tetragonal Ba<sub>2</sub>Pt<sub>3</sub>AuSi<sub>4</sub> (space group P-4m2, no. 115) by r²SCAN → volume per atom 20.0 Å³/atom
monoclinic MgCdZnS<sub>3</sub> (space group Cm, no. 8) by r²SCAN → volume per atom 22.4 Å³/atom
SiSn (space group P-6m2) by SCAN0 (remark: doubtful: the cell may not be fully relaxed) → volume per atom 26.6 Å³/atom
BaRhIrP2 (space group I-4m2) by r²SCAN → volume per atom 19.9 Å³/atom
monoclinic PbZrCl<sub>6</sub> (space group C2/m, no. 12) by r2SCAN+rVV10 → volume per atom 28.5 Å³/atom
Ag₂CuSbO₄ (space group P1, triclinic) by HSE06 → volume per atom 15.3 Å³/atom
rhombohedral Th<sub>2</sub>C (space group R-3m, no. 166) by r²SCAN → volume per atom 25.1 Å³/atom
YBi7Au8O24 (space group Pm) by r²SCAN → volume per atom 14.6 Å³/atom
tetragonal Sc<sub>5</sub>Mg<sub>2</sub>Pt<sub>2</sub>Ag (space group P4/mbm, no. 127) by r²SCAN → volume per atom 21.7 Å³/atom
Pt3HgIn2 (space group P4/mmm), +1.5% biaxial strain in the (001) plane by PET-OMAD-S (machine-learned potential) → volume per atom 17.3 Å³/atom
monoclinic C<sub>18</sub>H<sub>9</sub>Cl<sub>2</sub>F<sub>3</sub>N<sub>4</sub>O (space group P2<sub>1</sub>, no. 4) by r2SCAN+rVV10 → volume per atom 11.3 Å³/atom
Li8ScO6 (space group R-3) by r²SCAN → volume per atom 8.7 Å³/atom
tetragonal iron trigallide (space group P4<sub>2</sub>/mnm, no. 136) by r²SCAN → volume per atom 15.5 Å³/atom [observed: volume 16.12 Å³/atom (diffraction)]
RhPdBi6 (space group C2/m) by r2SCAN+rVV10 → volume per atom 28.9 Å³/atom
Co6PtPd (space group Cm) by r²SCAN → volume per atom 12.1 Å³/atom